ZrMn4Ga8 (I4/mmm)
functional: DFT (r2SCAN)
volume per atom: 15.0 Å^3/atom

Ga3InP3Sb (P3m1, No. 156)
functional: DFT (r2SCAN)
volume per atom: 23.7 Å^3/atom

Li2AuSi (lithium gold silicide) (F-43m, No. 216)
functional: optB86b-vdW
volume per atom: 13.9 Å^3/atom

Ga2NpCl6 (gallium neptunium chloride) (P42/mnm, No. 136)
functional: r2SCAN+U
volume per atom: 32.5 Å^3/atom

CSiTa2 (P63/mmc, No. 194)
functional: PET-OMAD-S (machine-learned potential)
volume per atom: 13.6 Å^3/atom

Cl6GeMgTl2 (R-3, No. 148)
functional: r2SCAN+rVV10
volume per atom: 25.7 Å^3/atom

Pd5TlSb (palladium thallium antimonide) (P4/mmm, No. 123)
functional: DFT (r2SCAN)
volume per atom: 17.6 Å^3/atom

PdPtBi2 intermetallic (P-3m1, No. 164)
functional: DFT (r2SCAN)
volume per atom: 22.8 Å^3/atom

Ba2LaIr3O12 (barium lanthanum iridium oxide) (R-3m, No. 166)
functional: DFT (r2SCAN)
volume per atom: 13.9 Å^3/atom

La2Cu2Al3 intermetallic (C2/m, No. 12)
functional: DFT (r2SCAN)
volume per atom: 20.7 Å^3/atom

ZnGeN2 (zinc germanium nitride) (Pmc21, No. 26)
functional: DFT (r2SCAN)
volume per atom: 11.3 Å^3/atom
measured: ZnGeN2 (Pna21): volume 11.40 Å³/atom (diffraction)

Mg6PdAu5 intermetallic (Immm, No. 71)
functional: DFT (r2SCAN)
volume per atom: 17.2 Å^3/atom

Cs7Ni4F15 (cesium nickel fluoride) (P21/c, No. 14)
functional: r2SCAN+U
volume per atom: 18.9 Å^3/atom

NaLi2AcAs2 (sodium lithium actinium arsenide) (P-3m1, No. 164)
functional: DFT (r2SCAN)
volume per atom: 21.8 Å^3/atom

Ti4PdCu intermetallic (Cmmm, No. 65)
functional: DFT (r2SCAN)
volume per atom: 15.7 Å^3/atom

YTaN2 (yttrium tantalum nitride) (P63/mmc, No. 194)
functional: r2SCANh
volume per atom: 12.0 Å^3/atom

As2Bi4GaIn5 (C2, No. 5)
functional: DFT-LDA
volume per atom: 32.3 Å^3/atom

SiAs (Pnnm), at 8 GPa
functional: TM
volume per atom: 17.8 Å^3/atom

K2CdCl4 (potassium cadmium chloride) (Pbam, No. 55)
functional: r2SCAN+rVV10
volume per atom: 27.6 Å^3/atom

HfSe7TeW3 (P3m1, No. 156)
functional: HSE06+D3(BJ)
volume per atom: 20.5 Å^3/atom

SrLaSi2 (strontium lanthanum silicide) (Cmcm, No. 63)
functional: DFT (r2SCAN)
volume per atom: 27.3 Å^3/atom

alpha-yttrium dicarbide
functional: HISS
volume per atom: 13.8 Å^3/atom
measured: volume 13.95 Å³/atom (diffraction)

LaNiGa3 intermetallic (I-4m2, No. 119)
functional: DFT (r2SCAN)
volume per atom: 18.6 Å^3/atom

O8P2PbPt (C2/m, No. 12)
functional: DFT (r2SCAN)
volume per atom: 12.9 Å^3/atom